Hf2Ni2SiGe3 (space group Pm)
functional: HSE06
calculated band gap: 0.00 eV

HeZn6O6 (space group Pm-3)
functional: r2SCAN
calculated band gap: 1.75 eV

HfSn3O8 (space group Pmmm)
functional: DD-r2SCANH with spin-orbit coupling
calculated band gap: 4.29 eV

CsScP2S7 (space group C2), start: r²SCAN
functional: GW (G0W0@r2SCAN)
calculated band gap: 4.07 eV

K2Hf2S5 (space group C2/c)
functional: r2SCAN+rVV10
calculated band gap: 2.44 eV

Na4SnO3 (space group Cc)
functional: HSEsol
calculated band gap: 2.59 eV

MgY2Se4 (space group I-4)
functional: r2SCAN
calculated band gap: 2.75 eV

TiZr3S5Se3 (space group P3m1)
functional: HSE06
calculated band gap: 0.67 eV

Ti2GeO2 (space group Pmmn)
functional: PBEsol
calculated band gap: 0.00 eV

La2Cu2SbP (space group P-6m2)
functional: HSE06
calculated band gap: 0.00 eV

CdZn5S4Te2 (space group R3)
functional: PBEsol
calculated band gap: 1.02 eV

Sc6Fe (space group Pnma)
functional: r2SCAN
calculated band gap: 0.00 eV

CaSnO3 (space group Pnma)
functional: HSE06
calculated band gap: 4.19 eV
experiment: band gap = 4.4 eV (powder, diffuse reflectance)

CaIn2O4 (space group Cmcm)
functional: HSE06
calculated band gap: 3.18 eV
experiment: CaIn2O4 (Pnma): band gap = 3.2 eV (powder, approximate, RuO2-loaded photocatalyst)

Mg2SiGePSb3 (space group P1)
functional: HLE16
calculated band gap: 0.90 eV

BaYAuTeSe2 (space group Cmcm)
functional: HSE06
calculated band gap: 1.56 eV

KAlSeTe (space group Cc)
functional: DSH
calculated band gap: 3.95 eV

C40 TaSi2 (space group P6_422), +2% axial strain along [11-20] at fixed cross-section
functional: HSE06
calculated band gap: 0.00 eV
experiment: unstrained TaSi2 (P6222): band gap = 0 eV (a metal, no gap)

K2Pd3Se4 (space group Fddd)
functional: HSE06
calculated band gap: 1.46 eV

Ca3YAlTi3O12 (space group P1)
functional: B3LYP
calculated band gap: 4.51 eV

ZnxCu1−xO (x = 0.75) (space group P6_3mc), random alloy
functional: HSE06
calculated band gap: 1.92 eV

Na3WO4Cl (space group P4/nmm), r²SCAN-relaxed geometry
functional: DD-r2SCANH with spin-orbit coupling
calculated band gap: 8.51 eV

CsPb2CeCl8 (space group P2/m)
functional: HSE06
calculated band gap: 3.98 eV

YBiTe3 (space group R-3m)
functional: r2SCAN+rVV10
calculated band gap: 0.79 eV